Simulation summary

At the r²SCAN level, TiAu9 (#12) shows a mean ε2 over 800–2500 nm (interband only, no Drude term) of 51.
At the r²SCAN level, TmNiGa2 (#63) shows a CIELAB lightness of 78, a CIE a* of 3, a colour coordinate b* of 7 and a CIELAB chroma C* of 8.
According to r²SCAN, Fe6GaSi (#123) has a theoretical band gap E_g of 0.0 eV.
According to r2SCAN+rVV10, YGaBr (P-3m1) has an ε_2^inter(3 eV) of 7.2 and an ε_2^inter(5 eV) of 5.7.
At the GGA-PBEsol level, Fe5Co2Pd (#119) (+1.5% biaxial strain parallel to (001)) shows an a-axis length of 4.055 Å, a c lattice constant of 11.48 Å, a ρ of 8.863 g/cm3, a mean nearest-neighbour distance of 2.455 Å, a minimum first-shell distance around Pd of 2.516 Å and a largest Pd–ligand distance in the first coordination shell of 2.873 Å.
At the r²SCAN level, the 121Sb Mössbauer parameters of Mg14NbSb (#38) shows a Sb isomer shift relative to InSb of -0.07 mm/s, a Sb quadrupole coupling constant of -4.12 mm/s, an electric field gradient V_zz at Sb of 9.40 ×10²¹ V/m² and an EFG asymmetry (Sb) of 0.25.
According to r²SCAN, TiMnSb (#129) has a bulk modulus B_0 of 87 GPa.
According to r2SCAN+U, Li2CoTi4O4(AsO4)4 (P1) (remark: the magnetic order is undecided) has a site magnetic moment (max.) of 2.61 Bohr magnetons, a magnetic polarization J of 0.09 T and an energy gain of the FM state over the most stable alternative spin configuration of 0.0 meV per magnetic atom.
According to r2SCAN+SOC, Pt2NiIn (#123) has a Ni orbital moment for magnetization along the c axis of 0.017 Bohr magnetons and a m_L(Pt) with spins along the a direction of 0.031 Bohr magnetons.
At the r2SCAN+U shifted to the HSE06 gap level, KCoTeO6 (#149) shows a refractive index perpendicular to the c axis at 589 nm of 2.82 and a refractive index n in the crystallographic c direction at λ = 589 nm of 2.23.
At the r2SCAN+rVV10 level, BaP (#12) shows a G of 18.1 GPa, an elastic modulus of 47.2 GPa, a lateral contraction ratio ν of 0.30, a ρ of 4.58 g/cm3, a bulk modulus B of 39.2 GPa and a universal elastic anisotropy index of 2.5.
According to r2SCAN+rVV10, ZrRu(100) [Pm-3m] on top of InGaAs2(100) [P-4m2] [zincblende (110)], coincidence cell 4 has a minimum distance across the interface d_min of 2.45 Å and an interfacial dipole energy of -0.609 eV.
At the PET-MAD-S 1.6+D3(BJ) (machine-learned potential) level, In2Al2PAs3 (#115) (+2% biaxial strain parallel to (110)) shows a lowest zone-centre optic mode frequency (negative when imaginary) of 60.65 cm^-1.
According to BLYP, a Pt substitutional on Pd (next to 3 La and 6 Zn) in La3Pd4Zn4 (#12) (site fraction 1/12) (remark: doubtful: it includes the strain energy of another functional's geometry) has an energy of substitution of -0.5 eV.
According to r²SCAN, CsPdCr2O8 (P-3) has a cell volume per atom of 16 Å³/atom.
According to HSE, KAgH2 (#12) has a lowest zone-centre optic mode frequency (negative when imaginary) of 29.39 cm^-1.
According to r2SCAN+SOC, Na2PbHf3O8 (#160) has a hole-band spin splitting of 9 meV and an energy separation of the spin-split conduction bands of 0.00 meV.
At the rVV10 level, TiPt2S2Se4 (P3m1) (-1% biaxial strain in the (0001) plane) shows a density of electronic states g(E) within roughly 0.2 eV on either side of the Fermi level of 0.276 states/eV per atom, a strain energy per atom of 1.973 meV/atom and a mean biaxial stress (tension positive) of -1.492 GPa.
At the MACE-MPA-0 (machine-learned potential) level, LiNGeO (R-3) shows a bulk modulus B_0 of 49 GPa.
According to N12, Co3CuInBi (#156) has a cell volume per atom of 14 Å³/atom.
According to r²SCAN, TaCoB3 (#63) has a volume-normalized absorption cross section of a small nanosphere in water (400–700 nm) of 13 μm²/μm³ and a volume-normalized absorption cross section of a small nanosphere in water (700–1350 nm) of 3.9 μm²/μm³.
At the r2SCAN+U level, BaNdFe2O5 (Pmma) shows a total magnetization excluding 4f moments of 0.00 μB per formula unit.
According to HSE, a N substitutional on O complexed with a Si substitutional on Sc in cubic scandium sesquioxide (remark: N_O–Si_Sc(+6) may not be converged; the host may rearrange around N_O–Si_Sc(+6)) has a binding energy E_b for N_O⁺⁴ + Si_Sc⁺¹ + h⁺ -> (N_O–Si_Sc)⁺⁶ (positive if bound) of 0.98 eV.
At the r²SCAN level, BaCu(SeO3)2 (P21/c) shows a m_e* of 34.00 mₑ.
At the HSE level, Ba2NdMoO6 (#2) (remark: 4f levels left out) shows a theoretical band gap E_g of 1.3 eV.
At the r2SCAN+D3, with HSE06's ε∞ level, BaSm2CuO5 (Pnma) shows a static dielectric constant κ of 18. As measured, BaSm2CuO5 (Pnma) has a static permittivity of 19.6 (ceramic, at 11.36 GHz).
At the r²SCAN level, cubic inverse perovskite Ca3GeO (at a pressure of 2 GPa) (remark: without LO-TO splitting) shows a highest-frequency Γ mode without LO–TO splitting of 370 cm^-1.
According to a Pourbaix diagram (r2SCAN+rVV10, with tabulated energies of ions and oxides), GdIn11Ge6Te35Se (#1) (pH: 7) has a ΔG_pbx (pH 7, 1.23 V) of 3.94 eV per atom, a mole fraction of constituent elements other than O and H leached or evolved as gas at 1.23 V, pH 7 of 67 % and a Pilling–Bedworth ratio for the O-containing solids formed at pH 7 and 1.23 V of 0.3.
According to HSE, K4Y3USe8 (#166) has a theoretical band gap E_g of 1.1 eV.
At the HSE level, a Sr substitutional on Hf complexed with a Ta substitutional on Hf in hafnium(IV) oxide (#29) (remark: the host may rearrange around Sr_Hf–Ta_Hf(+1)) shows a (+1/-1) defect level above the top of the valence band of 1.05 eV and a (+1/-1) defect level below the bottom of the conduction band of 5.03 eV.
At the r2SCAN+rVV10 level, Fd-3m ScNi2(110) on Cmc21 Sr2Nb2O7(010) (remark: this method failed a lab check: work of separation) shows an ideal work of separation of 1.84 J/m².
At the r²SCAN level, Y2CS (#166) (T = 300 K) shows a frequency at 50% cumulative lattice thermal conductivity of 95 cm^-1 and a frequency at 90% cumulative lattice thermal conductivity of 218 cm^-1.